compound & symmetry & system & lab value & theory & calculated band gap [eV] \\
\hline
TaN & I41md & - & TaN (ε, hexagonal B35): band gap 0 eV (a metal, no gap) & WC & 0.6 \\
TaS$_2$I$_2$ & No. 12 & - & - & HSE06+D3 & 2.2 \\
AgAl$_2$Te$_3$Br & No. 8 & - & - & HSE06 & 2.1 \\
zinc-blende CdTe & No. 216 & - & band gap 1.5 eV (bulk) & HSE06@PBE & 1.5 \\
NaHgP & P63/mmc & - & - & r2SCAN+rVV10 & 0.0 \\
K$_2$Si$_2$S$_5$ & No. 146 & - & - & r2SCAN+rVV10 & 3.6 \\
CaBe$_2$(BO$_3$)$_2$ & No. 2 & - & - & r²SCAN & 6.3 \\
Ni3Sn & Pmmn & (100) surface, 6.3 Å film & bulk Ni3Sn (P63/mmc): band gap 0 eV (a metal, no gap) & GGA-PBE & 0.0 \\
SnSi3 & P3m1 & +2% biaxial strain in the (0001) plane & - & HSE06 & 0.5 \\
In$_2$GaP$_3$ & No. 119 & - & - & PBE0@PBE & 2.3 \\
Ba(NO$_2$)I & No. 62 & - & - & DD-r2SCANH with spin-orbit coupling & 4.2 \\
K2NaBP2 & Immm & - & - & r2SCAN+rVV10 & 1.3 \\
GaAl$_2$N$_3$ & No. 119 & - & GaAl2N3 (alloy, P63mc): band gap 4.87 eV (film, optical transmittance and reflectance) & HSE06@PBE & 4.6 \\
NaH & No. 225 & - & - & GGA-PBE & 3.8 \\
RbSnBr$_3$ & No. 62 & - & - & HSE06 & 1.6 \\
AlBN$_2$ & No. 115 & (001) biaxial strain, ε = +4.5% & - & GW (G₀W₀@PBE) & 4.1 \\
SrHfSeS2 & Pnma & - & - & r2SCAN+rVV10 & 0.7 \\
Mg3ZnO4 & Pm-3m & - & - & revTPSS & 2.1 \\
NbOBr3 & C2/m & - & - & HSE06 & 2.2 \\
LiAgF$_6$ & No. 163 & - & - & HSE06 & 3.6 \\
BaVN$_2$ & No. 64 & - & - & HSE06 & 1.2 \\
Tl4TeO5 & I4/m & - & - & HSE06 & 1.8 \\
ZrPtGe & No. 216 & (111) biaxial strain, ε = +1% & - & GGA-PBEsol & 1.1 \\
Cd$_4$GeI$_4$ & No. 82 & - & - & HSE06 & 1.9 \\